First-principles data

Task: estimate the r²SCAN result for MgRu₂Ga₂ (P4/mbm).
Answer: V/N 15.0 A^3/atom

Q: What does r²SCAN give for Sr₄Ru₆O₁₈F (I23)?
A: The V/N is 13.1 A^3/atom.

Measurements on CoGa3 (P42/mnm) find a volume of 15.64 Å³/atom (diffraction).
Q: What does r²SCAN give for CoGa₃ (P4₂/mnm)?
A: The V/N is 15.3 A^3/atom.

Q: What does r²SCAN+U give for Fr₂Np₃O₈(TeO₃)₂ (P1̄)?
A: The V/N is 20.1 A^3/atom.

Q: What does CHGNet 0.3.0+D3(BJ) (machine-learned potential) give for C₆Br₄O₆Ru₂ (C2/m)?
A: The V/N is 19.3 A^3/atom.

Task: estimate the r²SCAN result for Sc₂UO₆ (P3̄1m).
Answer: V/N 12.5 A^3/atom

Measurements on CsH2PO4 (P21/m) find a volume of 14.67 Å³/atom (diffraction).
Q: What does r²SCAN give for CsH2PO4 (P21/m)?
A: The V/N is 14.5 A^3/atom.

Q: What does r²SCAN give for MgCdSSe (P3m1)?
A: The V/N is 25.7 A^3/atom.